DFT results

K2AlF5·H2O in Cmcm / r²SCAN / elastic constant C11 23.0 GPa / elastic constant C12 20.7 GPa / elastic constant C13 8.5 GPa / elastic constant C22 55.4 GPa / elastic constant C23 29.3 GPa / elastic constant C33 97.1 GPa
cubic scandia in Ia-3, vacancy–F defect pair (Va_O–F_O) / HSE / association energy for (F_O-Va_O)^••• formed from F_O^• + Va_O^•• (isolated defects minus complex) -0.43 eV / association energy for (F_O-Va_O)^•• formed from F_O^• + Va_O^• (isolated defects minus complex) -0.22 eV / association energy for (F_O-Va_O)^• formed from F_O^• + Va_O^× (isolated defects minus complex) 0.02 eV / association energy for (F_O-Va_O)^× formed from F_O^× + Va_O^× (isolated defects minus complex) 0.23 eV / association energy for (F_O-Va_O)′ formed from F_O′ + Va_O^× (isolated defects minus complex) 0.18 eV / association energy for (F_O-Va_O)′′′ formed from F_O′ + Va_O′ + e⁻ (isolated defects minus complex) 0.00 eV
Ga3InPSb3 in P3m1, under uniaxial strain of -1% in the [1-100] direction / r²SCAN / unit-cell parameter a 4.254 Å / c 14.21 Å / mass per unit volume 5.334 g/cm^3 / average nearest-neighbor distance 2.595 Å / smallest first-neighbour distance of antimony 2.624 Å / first-shell Sb bond distance (max.) 2.741 Å
In0.3125Al0.6875As0.5P0.5/ZnS0.5625Te0.4375 on Ge(110) / HSE06+SOC / valence-band edge of In0.3125Al0.6875As0.5P0.5 above that of ZnS0.5625Te0.4375 0.0688 eV / computed energy gap of In0.3125Al0.6875As0.5P0.5 1.91 eV / computed energy gap of ZnS0.5625Te0.4375 2.20 eV
InYBa2Se5 in Cmc2_1 / DFT-LDA / computed direct gap Eg^dir 1.00 eV; vs experimental value: band gap = 2.31 eV (powder, diffuse reflectance)
SnZnP4O12 in C2/c / r²SCAN / ⟨q_Bader⟩(Zn) 1.49 e / ⟨q_Bader⟩(Sn) 1.64 e / ⟨q_Bader⟩(P) 3.87 e / ⟨q_Bader⟩(O) -1.55 e
ThCr2Si2-type Ir2NdSi2 / r²SCAN / mean Nd Bader volume 18.0 Å³ / mean Ir Bader volume 21.3 Å³ / mean Si Bader volume 12.4 Å³
Sn4Zn2Li3 in P6_3/mmc / r²SCAN / elastic constant C11 91.1 GPa / elastic constant C12 33.3 GPa / elastic constant C13 18.0 GPa / elastic constant C33 94.3 GPa / elastic constant C44 26.4 GPa
GaCdSm in P-62m / r²SCAN / electric field gradient (EFG) Vzz at cadmium nuclei -3.54 ×10²¹ V/m² / (Vxx − Vyy)/Vzz at the Cd site 0.73
La3Mn4Sn4 in Immm, u: 5.0, double counting: fixed, bands: r2scan, kelvin: 600 / r2SCAN+DMFT at 600 K with U = 5 eV and a fixed double counting / relative DMFT spectral weight of the magnetic ions at the poorer gap edge (taken as 0 for no gap or a gap set by a wide band) 0.00 %
AlZn4Cu3Y2 in P-4m2 / r²SCAN / ⟨q_Bader⟩(Y) 1.73 e / ⟨q_Bader⟩(Cu) -0.71 e / ⟨q_Bader⟩(Zn) -0.59 e / ⟨q_Bader⟩(Al) 1.03 e
Mn2TiO5 in Cc / r2SCAN+U / mass per unit volume 4.69 g/cm^3 / energy relative to competing phases 40 meV atom⁻¹